Computed values

Formula & Symmetry & System & Method & Remark & Result & measured \\
\hline
hexagonal Cs$_{6}$K$_{3}$GaSb$_{4}$ & No. 194 & calculated at 300 K & r²SCAN+rVV10 & - & a-axis lattice thermal conductivity of a single 100 nm grain 0.45 W/mK; lattice thermal conductivity κ$_{L}$ of an individual 100 nm crystallite along the b axis 0.45 W/mK; c-axis lattice thermal conductivity of a single 100 nm grain 0.36 W/mK & - \\
BaSr2TiO5 & Immm & at 300 K & r2SCAN & - & lattice contribution to the thermal conductivity 3.4 W/mK; κ$_{lat}$ without phonon-isotope scattering 3.4 W/mK; lattice contribution to the thermal conductivity with 100 nm grains 2.8 W/mK; lattice thermal diffusivity (D$_{lat}$) 1.5 mm²/s; volumetric heat capacity at constant volume 2.30 MJ/(m³ K); heat-capacity-weighted anharmonic linewidth-to-frequency ratio in percent 3.7 & - \\
NiPS & Pmn21 & - & r2SCAN & - & interband part of Im ε(ω) at a photon energy of 3 eV 17; interband part of Im ε(ω) at a photon energy of 5 eV 6.4 & - \\
Rb3La2CeTe6 & C2/m & - & r²SCAN+rVV10 & - & ΔE$_{hull}$ 0.0 meV per atom; E$_{coh}$ 4.24 eV per atom; D$_{calc}$ 4.96 g/cc; formation energy with SOC -1.711 eV per atom & - \\
cubic Ti$_{6}$IrZn & No. 200 & - & r2SCAN & - & absolute value of the spin moment μ$_{S}$ at the Ti site (SOC included) 0.44 μ_B; net spin moment with SOC 3.60 μB per formula unit & - \\
tetragonal Mo$_{3}$P & No. 121 & - & r2SCAN & - & resistivity at 300 K with current parallel to a 170 μΩ cm; resistivity ρ$_{c}$ at T = 300 K 120 μΩ cm & - \\
hexagonal NdPO$_{4}$ & No. 180 & calculated at 600 K & r2SCAN & - & lattice contribution to the thermal conductivity 2.6 W/mK; κ$_{lat}$ without phonon-isotope scattering 2.6 W/mK; lattice contribution to the thermal conductivity with 100 nm grains 2.1 W/mK; lattice thermal diffusivity (D$_{lat}$) 1.1 mm²/s; volumetric heat capacity at constant volume 2.32 MJ/(m³ K); heat-capacity-weighted anharmonic linewidth-to-frequency ratio in percent 3.3 & - \\
cubic Cl & No. 217 & - & HSE06+D3 & doubtful: two programs disagree under rev-vdW-DF2 & volume per atom 54.6 Å3/atom & Cl (Cmce): volume 29.05 Å³/atom (diffraction) \\
monoclinic YO(OH) & - & - & r2SCAN & - & conduction-band effective mass along b 0.43 m0; effective electron mass at 13° to the a* axis 0.53 m0; m$_{e}$* at 13° from c 0.65 m0 & - \\
trigonal CoSb$_{2}$O$_{6}$ & No. 162 & - & HSE06 & - & high-frequency dielectric constant 3.85; refractive index n 1.96; n$_{max}$ − n$_{min}$ 0.159; normal-incidence reflectance below the band gap 0.105; α$_{e}$ 12.2 Å³ per formula unit & - \\
trigonal Mg$_{2}$Hg$_{2}$Se$_{3}$Te & No. 156 & (0001)-plane biaxial strain: +2% & PBEsol & - & min. optical phonon freq. at Γ (imag. as negative) 20.24 cm^-1 & - \\
rhombohedral Y$_{2}$CTe & No. 160 & - & r2SCAN & - & real part of the dielectric function at 633 nm 9.7; imaginary part of the dielectric constant at a wavelength of 633 nm 10 & - \\
tetragonal La$_{5}$Ni$_{2}$Au & No. 140 & - & r2SCAN & - & ΔH$_{f}$ -0.36 eV per atom & - \\
cubic FeN & No. 216 & neutral Fe vacancy, Fe-rich conditions & r2SCAN & - & E$_{f}$ 4.12 eV & - \\
CaPd2Ge & Cmcm & - & r2SCAN & - & plasma frequency ω$_{p}$ 4.42 eV; v$_{F}$,rms 6.09 ×10⁵ m/s; product of electrical resistivity ρ and carrier mean free path λ 16.6 ×10⁻¹⁶ Ω m²; smallest intraband plasma frequency 2.17 eV; highest plasma frequency ω$_{p}$ in any direction 5.20 eV; ρ × λ (best axis) 12.1 ×10⁻¹⁶ Ω m² & - \\
hexagonal PuCl$_{3}$ & No. 176 & - & r2SCAN & doubtful & DOS near E$_{F}$ (about ±0.2 eV) 1.238 states/eV per atom; spin polarization around the Fermi energy 100 % & - \\
monoclinic Mg$_{5}$VO$_{6}$ & No. 12 & - & r²SCAN+U & - & spin-spiral stabilization energy relative to the most stable collinear configuration 0.0 meV per magnetic atom; angular deviation δθ from collinearity for the nearest twisted spin pair in the magnetic spiral 0.00 °; spin-spiral rotation angle per unit length 0 ° per nm & - \\
1T-LiTiS2 & P-3m1 & (0001) surface, ending in half a plane of Li over S & r2SCAN & - & surface formation energy 0.65 J m⁻² & - \\
hexagonal KAu$_{4}$In$_{6}$ & No. 187 & - & r2SCAN & - & mean K Bader volume 20.3 Å³; mean Au Bader volume 26.6 Å³; mean In Bader volume 21.6 Å³ & - \\
hexagonal BaAgP & No. 194 & calculated at 600 K & r²SCAN+rVV10 & - & ω at 50% κ$_{ph}$ accumulation (100 nm grains) 65 cm^-1; ω at 90% κ$_{ph}$ accumulation (100 nm grains) 114 cm^-1 & - \\
monoclinic Cd$_{2}$Sb$_{3}$I & No. 15 & - & r²SCAN+rVV10 & - & mean Bader charge on cadmium atoms 0.47 e; mean Bader charge on antimony atoms -0.13 e; mean Bader charge on iodine atoms -0.54 e & - \\
(10$\bar{1}$) monoclinic Sc$_{4}$SiTe$_{3}$ surface & No. 13 & - & r²SCAN+rVV10 & - & surface formation energy 0.69 J m⁻² & - \\
tetragonal Au$_{4}$CuBi$_{4}$ & No. 121 & - & PBEsol & - & D$_{calc}$ 13.23 g/cc; average nearest-neighbor distance 2.651 Å; a-axis length 5.971 Å; cell length c 11.88 Å; average of the 7 shortest interatomic distances from the Bi site 2.953 Å & - \\
MgZn2-type TiZn$_{2}$ & - & - & r2SCAN & metallic, and in good metals electrons carry most of the heat & Wiedemann–Franz estimate of the electron thermal conductivity in PBEsol at 300 K 16 W/mK; B/G 1.51; longitudinal wave speed c$_{L}$ 5.76 km s⁻¹; transverse sound velocity 3.42 km s⁻¹; average speed of sound 3.78 km s⁻¹; T$_{D}$ 459 K; theoretical minimum κ$_{L}$ 1.2 W/mK & - \\
triclinic SrC$_{2}$ & No. 2 & relaxed from P$\bar{1}$ polymorph 1 & AM05 & doubtful: it includes the strain energy of another functional's geometry & ΔH$_{f}$ 0.11 eV per atom & SrC2 (tetragonal, I4/mmm): formation enthalpy -84.5 kJ/mol (298 K) \\
film of Ta$_{3}$Fe on a-Al$_{2}$O$_{3}$ & - & - & r²SCAN with HSE06 band edges & a learned potential made the glass; doubtful & p-type Schottky barrier height 4.355 eV & - \\
orthorhombic La$_{3}$Ag$_{4}$Si$_{4}$ & No. 71 & - & r2SCAN & - & elastic constant C$_{11}$ 156 GPa; elastic constant C$_{12}$ 63.5 GPa; elastic constant C$_{13}$ 49.4 GPa; elastic constant C$_{22}$ 140 GPa; elastic constant C$_{23}$ 45.6 GPa; elastic constant C$_{33}$ 167 GPa & - \\
ZnIn3AsSe4 & P1 & holes & HSE06 + SOC & - & Seebeck coefficient at 300 K and a carrier concentration of 1e+18 cm⁻³ 472 uV/K; Seebeck coefficient at 300 K and a carrier concentration of 1e+19 cm⁻³ 284 uV/K; Seebeck coefficient at 300 K and a carrier concentration of 1e+20 cm⁻³ 132 uV/K; Seebeck coefficient at 300 K and a carrier concentration of 1e+21 cm⁻³ 44 uV/K & - \\
monoclinic HgBr$_{3}$ & No. 5 & - & vdW-DF2 & doubtful: it relaxed to a cell whose proportions differ from the given one's by over 8% & m$_{h}$* (harmonic average over directions) 1.984 m0 & - \\
BaLaFeO4 & I4mm & - & MACE-MPA-0 (machine-learned potential) & - & min. optical phonon freq. at Γ (imag. as negative) 64.09 cm^-1 & - \\
orthorhombic LaCo$_{2}$SiC & No. 63 & - & r2SCAN & - & electric field gradient V$_{zz}$ at La -9.66 ×10²¹ V/m²; La-site field-gradient asymmetry parameter 0.05; unsigned quadrupole coupling constant (QCC) of La 48.1 MHz; highest La NQR frequency 10.3 MHz; electric field gradient V$_{zz}$ at Co 4.51 ×10²¹ V/m²; Co-site field-gradient asymmetry parameter 0.37 & - \\
cubic PbS (110) with an orthorhombic LaScO$_{3}$ (001) overlayer & - & - & r²SCAN+rVV10 & - & work of separation (WoS) 1.08 J m⁻²; shortest nearest-neighbor distance across the interface 2.29 Å; dipole potential step across the interface -0.43 eV & - \\